| Formula | Case | Theory | Calculated minimum direct energy gap [eV] | measured |
|---|---|---|---|---|
| tetragonal PtS | under 12 GPa | GW (G0W0 from PBE) | 0.853 | PtS (P42/mmc) at ambient pressure: band gap 1.4 eV (powder, diffuse reflectance) |